{"compound": "hcp Re", "space_group": "P63/mmc", "system": "-1.2% biaxial strain in the (0001) plane", "method": "PET-MAD-S 1.6 (machine-learned potential)", "lowest optical phonon at the zone centre (negative if imaginary) [cm⁻¹]": 116.4}
{"compound": "AgInI₄", "space_group": "P2/m, monoclinic", "system": "2D sheet, 3 layers", "method": "PET-OMAD-S+D3(BJ) (machine-learned potential)", "cleavage energy [J/m2]": 0.44}
{"compound": "Cs₅AuTe₂", "space_group": "R3̄m, rhombohedral", "method": "PBE", "density [g/cm³]": 3.77, "energy above competing phases [meV/atom]": 19, "cohesive energy [eV/atom]": 2.27}
{"compound": "PbGeSe₂Te", "system": "2D sheet", "method": "r2SCAN+SOC", "density of states within about 0.2 eV of the Fermi level [states/eV per atom]": 0.665}
{"compound": "alpha-platinic oxide", "space_group": "P3̄m1, trigonal", "system": "2D sheet, 2 layers", "method": "vdW-DF-C09", "cleavage energy [J/m2]": 0.65}
{"compound": "Hf₂TcOs", "space_group": "Fm3̄m, cubic", "method": "r2SCAN", "density [g/cm³]": 15.69, "energy above competing phases [meV/atom]": -12, "cohesive energy [eV/atom]": 7.45, "states at Fermi level [per eV per atom]": 0.71}
{"compound": "hcp Ag", "space_group": "P63/mmc", "system": "+3% uniaxial strain along [1-100], other dimensions held", "method": "revPBE", "lowest optical phonon at the zone centre (negative if imaginary) [cm⁻¹]": 66.82}
{"compound": "antifluorite dirubidium sulfide", "space_group": "Fm3̄m, cubic", "system": "at 2 GPa", "method": "HSE03", "calculated smallest direct gap [eV]": 3.605}
{"compound": "MnRuP", "space_group": "P-62m", "method": "r2SCAN", "spin polarisation of the current, negative for the minority spin [%]": -56, "lowest plasma frequency of any direction [eV]": 2.16, "highest plasma frequency of any direction [eV]": 4.26, "resistivity times mean free path [10⁻¹⁶ Ω m²]": 23.9, "resistivity times mean free path, along the best axis [10⁻¹⁶ Ω m²]": 12.1, "resistivity times mean free path, along the worst axis [10⁻¹⁶ Ω m²]": 47.2}
{"compound": "Zn₂SeTe", "space_group": "P4̄m2, tetragonal", "system": "at 6 GPa", "method": "PBEsol", "remark": "without LO-TO splitting", "highest zone-center phonon [cm-1]": 236}
{"compound": "Ti₄Mo₃Zn", "space_group": "P4mm, tetragonal", "method": "r2SCAN", "calculated band gap [eV]": 0.00}
{"compound": "Cd2VO3(PO4)", "space_group": "Cm", "method": "r2SCAN+U", "magnetic moment [μB/atom]": 0.00}
{"compound": "Ca₂PbI₆", "space_group": "R3̄m, rhombohedral", "method": "optB86b-vdW", "calculated band gap [eV]": 2.56}
{"compound": "Sc₄C₃", "space_group": "I4̄3d, cubic", "method": "HSE06", "volume [Å³/atom]": 13.3}
{"compound": "α-MoO₃·H₂O", "method": "HSE06", "calculated band gap [eV]": 4.69}
{"compound": "Cu₂ZrGeS₄", "space_group": "P2/m, monoclinic", "method": "r2SCAN", "density [g/cm³]": 4.56}
{"compound": "LaSnSb₂", "space_group": "C222₁, orthorhombic", "method": "r2SCAN+rVV10", "density [g/cm³]": 7.00, "cohesive energy [eV/atom]": 4.04, "states at Fermi level [per eV per atom]": 0.53}
{"compound": "NpGa₂Si", "space_group": "Cmcm, orthorhombic", "method": "r2SCAN", "density [g/cm³]": 8.93, "cohesive energy [eV/atom]": 4.11, "states at Fermi level [per eV per atom]": 0.393}
{"compound": "LiLuGe2O6", "space_group": "P-31c", "system": "gap: HSE06, wavelength: 589, thickness: 500", "method": "r2SCAN with independent particles and HSE06's gap, at long wavelengths", "long-wave refractive index by independent particles": 1.88, "long-wave birefringence by independent particles": 0.024}
{"compound": "KI", "space_group": "Fm-3m", "system": "at 3 GPa", "method": "PET-OMAD-S (machine-learned potential)", "volume [Å³/atom]": 36.3, "observed": "KI (Fm-3m) at ambient pressure: volume = 43.78 Å³/atom (diffraction)"}
{"compound": "LiAl₂SbSe₂", "space_group": "I4̄m2, tetragonal", "method": "HSE06", "calculated least direct gap [eV]": 1.61}
{"compound": "schiavinatoite (NbBO₄)", "method": "r2SCAN", "electronic permittivity": 5.45}
{"compound": "TeI2", "space_group": "C2/m", "method": "HSE06", "calculated band gap [eV]": 0.77}
{"compound": "rocksalt common salt", "method": "revTPSS", "hole mass (harmonic mean over directions) [m_e]": 1.330}
{"compound": "rutile GeO2", "space_group": "P42/mnm", "system": "-1.5% biaxial strain in the (001) plane", "method": "r2SCAN", "calculated smallest direct gap [eV]": 2.439, "observed": "unstrained GeO2 (rutile, P42/mnm): optical gap = 5.35 eV (direct-allowed transition)"}
{"compound": "Ru2PtNi", "space_group": "Pmmm", "system": "(110) surface, 4.3 Å film", "method": "PBEsol", "work function [eV]": 5.39}
{"compound": "rutile tin(IV) oxide", "space_group": "P4₂/mnm, tetragonal", "method": "HSE06@PBE", "calculated band gap [eV]": 2.75, "observed": "band gap = 3.6 eV (300 K, optical)"}
{"compound": "WMoN₂", "space_group": "Pmm2, orthorhombic", "system": "Nb(Mo), 1 in 8", "method": "MACE-MPA-0 (machine-learned potential)", "substitution energy [eV]": -1.15}
{"compound": "IrCuAl₂", "space_group": "P4/mmm, tetragonal", "method": "PBE", "lowest optical phonon at the zone centre (negative if imaginary) [cm⁻¹]": 51.78}
{"compound": "AlB2-type TiB2", "space_group": "P6/mmm", "method": "PBEsol", "lowest optical phonon at the zone centre (negative if imaginary) [cm⁻¹]": 526.0}
{"compound": "LaTl2", "space_group": "P6/mmm", "method": "r2SCAN", "volume [Å³/atom]": 29.6}
{"compound": "NaGe₆As₆", "space_group": "C2/m, monoclinic", "method": "r2SCAN", "spin polarisation of the current, negative for the minority spin [%]": 0.0, "lowest plasma frequency of any direction [eV]": 1.71, "highest plasma frequency of any direction [eV]": 3.30, "resistivity times mean free path [10⁻¹⁶ Ω m²]": 37.0, "resistivity times mean free path, along the best axis [10⁻¹⁶ Ω m²]": 22.9, "resistivity times mean free path, along the worst axis [10⁻¹⁶ Ω m²]": 67.1}